formula & space group & system & theory & remark & result & experiment \\
\hline
CaAuSi & P6_3/mmc, #194 & - & r²SCAN+rVV10 & - & net moment 0.11 μB/atom & - \\
nickeline (NiAs) & - & -1% biaxial strain in the (0001) plane & PET-OMat-S (machine-learned potential) & - & energy relative to the unstrained cell 2.021 meV/atom; mean in-plane stress, positive in tension -2.301 GPa & - \\
zinc-blende AlSb & - & +1.8% shear strain between [001] and [110] & HSEsol & - & computed smallest direct gap 2.210 eV & AlSb (F-43m): smallest direct gap 2.22 eV (single crystal, 300 K, p-type, electroreflectance) \\
SrLaBi & Imm2 & - & GGA-PBEsol & - & computed band gap 0.00 eV & - \\
LiBC & P6_3/mmc, #194 & +0.5% uniaxial strain along [1-100] & GGA-PBEsol & - & lattice constant a 2.749 Å; lattice constant c 6.943 Å; density 2.182 g/cm³; mean distance to the nearest neighbour 1.838 Å; shortest distance from B to its first shell of neighbours 1.583 Å; longest distance from B to its first shell of neighbours 1.589 Å & unstrained LiBC (P63/mmc): a = 2.75, c = 7.054 Å (Rietveld refinement of powder diffraction) \\
Li4ScMgBi3 & C2221 & - & r²SCAN+rVV10 & - & net moment 0.00 μB/atom & - \\
Sr2CuPdO4 & I-42m, #121 & - & GGA-PBE & - & density 6.01 g/cm³; energy above competing phases 49 meV/atom; cohesive energy 4.52 eV/atom; states at Fermi level 0.40 per eV per atom & - \\
K2AgVS4 & Fddd, #70 & - & HSE & - & computed least direct gap 2.40 eV & - \\
CuAl & P6_3/mmc, #194 & - & EAM (force field) & doubtful: it relaxed to a cell whose proportions differ from the given one's by over 8% & elastic constant C44 14.78 GPa; Poisson's ratio (Hill average) 0.383; longitudinal speed of sound in a polycrystal 4.494 km/s; transverse speed of sound in a polycrystal 1.955 km/s; elastic Debye temperature 270.4 K & - \\
Ga2AlN3 & P3m1, #156 & - & GGA-PBEsol & - & computed smallest direct gap 2.282 eV & Ga2AlN3 (alloy, P63mc): band gap 4.09 eV (film, photoluminescence peak) \\
TaNbN & P31m, #157 & - & r²SCAN & - & net moment 0.00 μB/atom & - \\
YScInN3 & P3m1, #156 & - & DFT-LDA & doubtful & hole mass (harmonic mean over directions) 0.538 m_e & - \\